DFT results

| Compound | Symmetry | System | Functional | Result | experiment |
|---|---|---|---|---|---|
| wurtzite silver(I) bromide | - | - | optB88-vdW | computed direct band gap 1.028 eV | AgBr (phase not stated): smallest direct gap 4.44 eV (4.2 K, exciton peak plus binding energy, optical absorption) |
| Ba3Ag2 | I4/mmm | - | PBEsol with the coupling to phonons | electronic specific heat coefficient γ 18.66 mJ/(mol K²) | - |
| cubic BiLa4Sb3 | Pm-3m, No. 221 | - | GGA-PBEsol | ρ 6.911 g/cm³; average nearest-neighbor distance 3.238 Å; lattice constant a 6.475 Å; mean Sb–neighbor distance (6 nearest neighbors) 3.238 Å; mean Bi–neighbor distance (6 nearest neighbors) 3.238 Å | - |
| orthorhombic NiYSi3 | Cmmm, No. 65 | - | r2SCAN meta-GGA | net magnetic moment μ 0.00 Bohr magnetons per atom | - |
| orthorhombic AlCuY | Cmcm, No. 63 | - | r2SCAN meta-GGA | modulus of rigidity 54 GPa; elastic modulus 134 GPa | - |
| L12 SnPt3 | Pm-3m, No. 221 | at 9 GPa | PET-OMAD-S (machine-learned potential) | Hill shear modulus 76.74 GPa; E_Hill 209.0 GPa; c11 330.2 GPa; c12 213.1 GPa; c44 91.95 GPa; νH 0.362 | - |
| orthorhombic IrRhNi | Imm2, No. 44 | - | r2SCAN meta-GGA | net magnetic moment μ 0.00 Bohr magnetons per atom | - |
| cubic Al2RuLi | Fm-3m, No. 225 | - | isotropic Eliashberg theory in PBEsol | isotropic Eliashberg Tc 0.2 K | - |
| orthorhombic SeIBr2 | Imm2, No. 44 | - | r2SCAN+rVV10 | formation energy per atom 0.00 eV atom⁻¹ | - |
| trigonal Zn2SSe | P3m1, No. 156 | +1.6% (0001) biaxial strain | Stillinger-Weber (force field) | frequency of the lowest Γ-point optical mode (negative values denote imaginary frequencies) 97.79 cm-1 | - |
| G-phase Ni16Mg6Si7 | - | - | a learned potential, Reuss's bound at 300 K, on a structure that the potential relaxed and DFT didn't | bulk modulus in the Reuss approximation at 300 K computed with a machine-learned force field 146.6 GPa | - |
| cubic GaPtMn | F-43m, No. 216 | - | r2SCAN meta-GGA | largest local moment 3.99 μB; μ_0M_s 0.00 T; absolute spin polarisation at the Fermi level 0.0 %; lowest energy among non-FM spin configurations, referenced to FM -134 meV per magnetic atom | saturation moment per atom 1.06 μB (C1_b half-Heusler) |
| trigonal ReOCN | P31m, No. 157 | - | r2SCAN meta-GGA | ρ 7.41 g/cm³; energy relative to competing phases 356 meV per atom; cohesive energy (E_coh) 5.98 eV atom⁻¹; DOS at EF 0.28 per eV per atom | - |
| cubic nickel disilicide | Fm-3m, No. 225 | at 2 GPa | GFN1-xTB (tight binding) | volume per atom 14.7 A^3/atom | NiSi2 (Fm-3m) at ambient pressure: volume 13.17 Å³/atom (diffraction) |
| cubic Fe2Sc | Fd-3m, No. 227 | - | GGA-PBE | volume per atom 14.0 A^3/atom | volume 14.53 Å³/atom (diffraction) |
| CaAuSb | P63mc | - | r2SCAN+rVV10 | ρ 8.15 g/cm³; cohesive energy (E_coh) 3.85 eV atom⁻¹; DOS at EF 0.02 per eV per atom | - |